First-principles data

Formula; Space group; Case; Theory; Result; experiment
argutite (GeO2); -; -; MS2; "a-axis lattice constant 4.405 angstrom; lattice parameter c 2.862 angstrom"; a = 4.396 Å (298 K, X-ray powder diffraction)
IrPt4; I4/m, #87; -; r2SCAN; "a-axis lattice constant 6.208 angstrom; lattice parameter c 3.921 angstrom; density ρ 21.38 g/cm^3; average nearest-neighbour interatomic distance 2.760 angstrom; average nearest-neighbor distance around Ir (CN = 12) 2.770 angstrom"; -
W2Mo2S5Te3; P3m1, #156; -; r2SCAN+rVV10; "a-axis lattice constant 3.299 angstrom; lattice parameter c 26.15 angstrom"; -
GeBiSbTe4; -; free-standing 2D crystal; r2SCAN; "a-axis lattice constant 4.307 angstrom; b-axis length 7.469 angstrom; separation of the outermost nuclei along the surface normal 10.96 angstrom"; -
B1 NaF; -; under biaxial strain of +1.5% in the (111) plane; r2SCAN; "a-axis lattice constant 4.609 angstrom; density ρ 2.850 g/cm^3; average nearest-neighbour interatomic distance 2.305 angstrom; shortest F nearest-neighbour distance 2.305 angstrom; distance from F to its farthest first-shell neighbor 2.305 angstrom; lattice strain perpendicular to the (111) planes -1.254 %"; "unstrained NaF (Fm-3m): a = 4.62 Å (298 K); unstrained NaF (cubic, Fm-3m): density = 2.79 g/cm³ (single crystal, 298 K)"
Al3PAs2; P3m1, #156; under biaxial strain of +1.6% in the (0001) plane; r2SCAN; "a-axis lattice constant 4.028 angstrom; lattice parameter c 9.640 angstrom; density ρ 3.208 g/cm^3; average nearest-neighbour interatomic distance 2.426 angstrom; shortest As nearest-neighbour distance 2.457 angstrom; distance from As to its farthest first-shell neighbor 2.465 angstrom"; -
Ta3WB3; R3m; at 6 GPa; r2SCAN; "a-axis lattice constant 3.190 angstrom; lattice parameter c 30.03 angstrom; density ρ 14.29 g/cm^3; average nearest-neighbour interatomic distance 2.217 angstrom; shortest B nearest-neighbour distance 2.191 angstrom; distance from B to its farthest first-shell neighbor 2.458 angstrom"; -
YAuGe; P63mc, #186; -; r2SCAN; "a-axis lattice constant 4.422 angstrom; lattice parameter c 7.414 angstrom"; a = 4.41, c = 7.309 Å (diffraction)